- IrBiSb (P2_1/c, #14): r2SCAN E_form -0.26 eV/atom
- SrTiGe2O7 (C2, #5), valence-band holes: r²SCAN + SOC maximum power factor divided by relaxation time at 300 K 9.7 ×10¹⁰ W/(m K² s), maximum power factor divided by relaxation time at 600 K 16 ×10¹⁰ W/(m K² s), maximum power factor divided by relaxation time at 900 K 17 ×10¹⁰ W/(m K² s)
- 1L-Sb2Te2Se/1L-platinum diselenide: r²SCAN+rVV10 with HSE06 band edges (remark: this method failed a lab check: barrier for holes) valence band offset (PtSe2 relative to Sb2Te2Se) -0.568 eV
- MgYIr2Ga2 (P-3m1, #164), (0001) biaxial strain, ε = -1%: HSE06 lowest ω_opt(Γ) (< 0 if imaginary) 83.17 cm-1
- film of D03 LaMg3 (100) on cubic ruthenium monosilicide (100): r²SCAN+rVV10 (remark: this method failed a lab check: work of separation) ideal work of separation (W_sep) 2.74 J m-2
- TlPbGaF6 (P312, #149): r2SCAN convex hull distance ΔE_hull 65 meV/atom, atomisation energy per atom 3.99 eV/atom, crystal density 5.83 g/cm^3, formation energy E_f calculated with spin–orbit coupling (SOC) -2.482 eV/atom
- GdF3 (gadolinium trifluoride) (Pnma, #62): r2SCAN magnetization M 1.75 Bohr magnetons per atom; vs experimental value: saturation moment per atom = 1.75 μB (powder, 2 K, VSM magnetometry)
- InBrF2 (C2/m, #12): an optimally tuned hybrid (PBE-based) short-range HFX fraction αSR (tuned) 42.8 %, WF spread Ω for the orbital used to tune the hybrid 1.61 Å²
- CaFeO2 (P-421m), neutral Fe vacancy, Fe-rich: r²SCAN+U ΔM_tot 2 μB
- Ca2MnRhO6 (C2/m): r²SCAN+U average volume per atom 10.9 A^3/atom
- La4SiPSe2 (P2/m, #10): r²SCAN+rVV10 elastic modulus c11 123 GPa, elastic modulus c12 37.9 GPa, elastic modulus c13 51.1 GPa, elastic modulus c22 124 GPa, elastic modulus c23 51.8 GPa, elastic modulus c33 105 GPa
- Nb2VMo8 (P1, #1): r2SCAN average volume per atom 15.8 A^3/atom
- TiCu2Ga (P4/mmm, #123): OFR2 average volume per atom 13.4 A^3/atom
- CsK3BeBi2 (R3m, #160): r2SCAN highest zone-center phonon frequency of the computed cell 653.6 cm-1, energy relative to the composition-weighted average of Cs4BeBi2 and K4BeBi2 in their R-3m forms 12.79 meV/atom
- a-Zr5IrN4: r2SCAN (remark: a learned potential made the glass) specific heat capacity in the harmonic approximation at 100 K 0.152 J/(g K), specific heat capacity in the harmonic approximation at 150 K 0.210 J/(g K), specific heat capacity in the harmonic approximation at 200 K 0.250 J/(g K), specific heat capacity in the harmonic approximation at 250 K 0.277 J/(g K), specific heat capacity in the harmonic approximation at 300 K 0.295 J/(g K), specific heat capacity in the harmonic approximation at 400 K 0.317 J/(g K)
- Mg3MnO4 (Pmmm, #47): r²SCAN+U magnetization M 0.00 Bohr magnetons per atom